| Compound | System | Theory | Atomic volume [Å^3/atom] | lab value |
|---|---|---|---|---|
| β-PbO2 | (100) plane strained biaxially by -2.4% | vdW-DF3-opt1 | 14.2 | unstrained PbO2 (P42/mnm): volume 13.88 Å³/atom (diffraction) |